First-principles data

When CaZrBi (P4/nmm) is calculated with r²SCAN+rVV10, the spectral width of the indefinite-permittivity range is 0.25 eV and the absorptive part ε$_2$ of the interband dielectric function averaged from 800 to 2500 nm is 10.

We ran r2SCAN on FeCo$_6$Ga (P$\bar{6}$m2) and found that its density is 8.88 g/cm^3.

When LaPdPt (Imma) is calculated with r2SCAN, the N(E$_F$) with SOC is 0.41 per eV per atom.

We ran r2SCAN on Ba$_2$RhZn$_2$ (C2/m) and found that its computed E$_{gap}$ is 0.00 eV.

Measurements on LaSb3O9 (Cmcm) find a highest zone-centre phonon of 860 cm⁻¹ (powder, FTIR absorption). We ran r2SCAN on LaSb$_3$O$_9$ (Cmcm) (remark: without LO-TO splitting) and found that its highest-frequency Γ mode without LO–TO splitting is 864 1/cm.

We ran r2SCAN on HgIn$_8$ (I4/mmm) and found that its E$_{form}$ is 0.00 eV atom⁻¹.

When a P dopant on a Sb site (4-fold site) in BaPdZnSb$_2$ (Cmme) (site fraction 1/12) is calculated with r²SCAN+rVV10, the electronic DOS in a window of about ±0.4 eV centered on the Fermi energy is 0.279 states/eV per atom.

We ran r2SCAN on a (110) slab of half-Heusler MgCuSn (remark: on (110), N next to Cu and Mg, H to Mg and Sn) and found that its DFT-r2SCAN reaction barrier for NH$_3$ dissociation starting from the free molecule and clean surface is 0.36 eV, its DFT-r2SCAN reaction barrier for NH$_3$ dissociation from the adsorbed molecular precursor is 1.38 eV, its DFT-r2SCAN transition-state energy for bond cleavage in NH$_3$ is 0.358 eV and its r2SCAN final-state (FS) energy of NH$_3$ split into neighbouring adsorbates is -0.70 eV.

When a (010) slab of KCuHfS$_3$ (Cmcm) is calculated with r2SCAN, the surface energy per unit area is 0.33 J/m2.

When Tl$_3$BiBr$_6$ (P2$_1$/c) is calculated with r²SCAN+rVV10, the occupation n_6s per Tl atom is 2.0, the centroid of the occupied Tl 6s PDOS (E$_{VBM}$ = 0) is -3.80 eV, the occupation n_6p per Tl atom is 0.8, the occupation n_6s per Bi atom is 2.0, the centroid of the occupied Bi 6s PDOS (E$_{VBM}$ = 0) is -9.91 eV and the occupation n_6p per Bi atom is 2.0.

When LaAgSnTe$_3$ (P2$_1$/m) is calculated with HSE06+SOC, the n$_i$ at 600 K is 1.1e+15 cm⁻³ and the n$_i$ at 900 K is 8.4e+16 cm⁻³.

When HgP$_2$ (Pna2$_1$) (temperature: 300) is calculated with Boltzmann equation in r²SCAN, the orientation-averaged phonon thermal conductivity at 300 K from r²SCAN Boltzmann transport calculations is 1.94 W/m·K, the lowest directional κ$_L$ at 300 K (r2SCAN, phonon BTE) is 1.31 W/m·K, the highest-to-lowest directional ratio of lattice thermal conductivity κ$_l$ at 300 K obtained by solving the BTE with r2SCAN force constants is 1.92, the average phonon linewidth-to-frequency ratio at 300 K from the Boltzmann transport equation with r2SCAN is 2.20 % and the wave-like tunneling fraction of the lattice thermal conductivity at 300 K from the Boltzmann transport equation with r2SCAN is 3.00 %.

We ran r2SCAN on Nd3Os (Pnma) and found that its electronic density of states at the Fermi level N(E$_F$) is 0.87 per eV per atom.

When Lu$_4$Hf$_3$O$_{12}$ (P$\bar{1}$) (600 K) is calculated with r2SCAN, the κ$_L$,a is 3.0 W/m·K, the lattice contribution to the b-axis thermal conductivity is 3.4 W/m·K and the κ$_L$,c is 2.7 W/m·K.

When TiSbS$_2$ (R$\bar{3}$m) is calculated with r2SCAN, the C$_{11}$ is 131 GPa, the C$_{12}$ is 41.9 GPa, the C$_{13}$ is 33.2 GPa, the C$_{33}$ is 192 GPa, the C$_{44}$ is 8.9 GPa and the C$_{14}$ is -0.2 GPa.

We ran r2SCAN on Ti$_3$Co$_2$Sn$_3$ (P$\bar{6}$2m) and found that its absorptive part ε$_2$ of the interband dielectric function averaged from 800 to 2500 nm is 38.

When Ba$_5$O$_4$(OH)$_2$ (P$\bar{3}$m1) is calculated with r²SCAN+rVV10, the exfoliation energy per unit area is 15.9 meV/Å², the exfoliation energy per atom is 17 meV per atom, the E$_{exf}$ (lower-energy stacking) is 25.3 meV/Å², the depth of the monolayer valence band maximum below the vacuum level is 3.93 eV and the monolayer electron affinity χ is 1.25 eV.

We ran OFR2 on Sc substituting for Ta (next to 3 Au, 1 Ta and 12 V) in Ta3V8Au (P3m1) (16.7% Sc) and found that its electronic DOS in a window of about ±0.4 eV centered on the Fermi energy is 1.022 states/eV per atom.

We ran HSE06 on SrAl2Te4 (I422) and found that its computed E$_{gap}$ is 2.15 eV.

We ran r2SCAN on RbGa3(SeO3)2F6 (P63mc) (at 300 K) and found that its phonon thermal conductivity (κ$_{ph}$) is 1.4 W/m·K, its phonon thermal conductivity of the isotopically pure crystal is 1.4 W/m·K, its lattice thermal conductivity at a crystallite size of 100 nm is 1.2 W/m·K, its phonon thermal diffusivity D$_{ph}$ is 0.61 mm²/s, its isochoric volumetric heat capacity is 2.25 MJ/(m³ K) and its mode-heat-capacity-weighted average anharmonic linewidth as a percentage of frequency is 3.4.

When amorphous 50.4Al$_2$O$_3$–40TiO$_2$–9.6La$_2$O$_3$ (mol%) is calculated with r2SCAN (remark: a learned potential made the glass), the ε$_s$ is 12.687.

We ran r²SCAN with HSE06 band edges on a vanadium dopant on a Cu site in CuSi$_2$P$_3$ (Cc) and found that its trap level E$_t$ − E$_v$ (+2/+1) is 0.08 eV, its trap depth E$_c$ − E$_t$ (+2/+1) is 0.90 eV, its trap level E$_t$ − E$_v$ (+1/0) is 0.77 eV and its trap depth E$_c$ − E$_t$ (+1/0) is 0.21 eV.

We ran r2SCAN on TaV$_2$B$_4$ (Immm) and found that its Im ε$_{inter}$ at ħω = 0.5 eV is 53, its Im ε$_{inter}$ at ħω = 0.75 eV is 44, its Im ε$_{inter}$ at ħω = 1 eV is 34, its Im ε$_{inter}$ at ħω = 1.25 eV is 32, its Im ε$_{inter}$ at ħω = 1.5 eV is 28 and its Im ε$_{inter}$ at ħω = 2 eV is 19.

We ran r²SCAN+U+rVV10 shifted to the HSE06 gap on GaTiI$_4$ (C2/m) and found that its computed offset of the absorption onset above the band gap is 0.31 eV, its energy at which direct absorption first reaches 10 per micrometre is 1.63 eV and its ideal solar conversion efficiency of a 0.5 micron thick PV cell without phonon-assisted absorption is 19.9 %.

When ThAs (thorium monoarsenide) (Fm$\bar{3}$m) is calculated with r²SCAN+rVV10, the mean Bader atomic volume of thorium is 23.6 Å³ and the mean Bader atomic volume of arsenic is 30.1 Å³.

We ran r2SCAN on Ti$_2$Ta$_2$NbB$_6$ (Cmmm) and found that its Im ε$_{inter}$ at ħω = 0.5 eV is 54, its Im ε$_{inter}$ at ħω = 0.75 eV is 45, its Im ε$_{inter}$ at ħω = 1 eV is 36, its Im ε$_{inter}$ at ħω = 1.25 eV is 30, its Im ε$_{inter}$ at ħω = 1.5 eV is 27 and its Im ε$_{inter}$ at ħω = 2 eV is 19.

We ran r²SCAN+U on CuZnP4O12 (C2/c) and found that its maximum local moment m$_{max}$ is 0.80 Bohr magnetons, its μ_0M_s is 0.00 T and its energetic preference for ferromagnetism over the lowest-lying alternative ordering is -6 meV per magnetic atom.

When a BiTeI/MoS$_2$ van der Waals heterostructure is calculated with HSE06 with r²SCAN's spin-orbit shift, the computed bandgap of MoS$_2$ is 2.07 eV.

We ran a Pourbaix diagram (r²SCAN, with tabulated energies of ions and oxides) on Ga$_2$Al$_4$O$_9$ (C2/c) (pH: 7) and found that its Pourbaix decomposition energy at pH 7 and 1.23 V is 0.03 eV atom⁻¹, its fraction of atoms, not counting oxygen and hydrogen, that pass into solution or the gas phase at pH 7 and a potential of 1.23 V is 0.00 % and its PBR based on oxygen-containing solid products (pH 7, 1.23 V) is 1.8.

When BiIn$_3$S$_4$ (Cc) is calculated with r²SCAN+rVV10, the avg. Bader charge (Bi) is 0.49 e, the avg. Bader charge (In) is 1.10 e and the avg. Bader charge (S) is -0.95 e.

We ran r2SCAN on Ca$_2$AgZnN (P2$_1$/m) and found that its occupation n_4d per Ag atom is 9.9, its E$_F$-referenced center of mass of the occupied Ag 4d partial DOS is -4.92 eV, its occupation n_3d per Zn atom is 10, its E$_F$-referenced center of mass of the occupied Zn 3d partial DOS is -7.44 eV, its occupation n_2p per N atom is 4.9 and its E$_F$-referenced center of mass of the occupied N 2p partial DOS is -2.49 eV.

When HfZrPd2Ag2In2 (P-4m2) is calculated with r2SCAN, the ħω_p (intraband, unscreened) is 3.99 eV, the energy of the lowest plasmon mode is 12.67 eV, the solar absorptance of an opaque sample is 50 %, the daylight transmittance of a 10 nm film is 37 %, the spectral width of the indefinite-permittivity range is 0.00 eV and the absorptive part ε$_2$ of the interband dielectric function averaged from 800 to 2500 nm is 25.